Measured properties

[measured] CoSb3 (Im-3, 32 atoms per cell, diffraction): unit cell volume = 737.5 Å³
[measured] Zn2SnO4 (spinel, Fd-3m, 56 atoms per cell): unit cell volume = 658.5 Å³
[measured] TlBr (CsCl type, Pm-3m, 2 atoms per cell): unit cell volume = 62.48 Å³
[measured] ZrB2 (AlB2 type, P6/mmm, Z = 1): unit cell volume = 30.5 Å³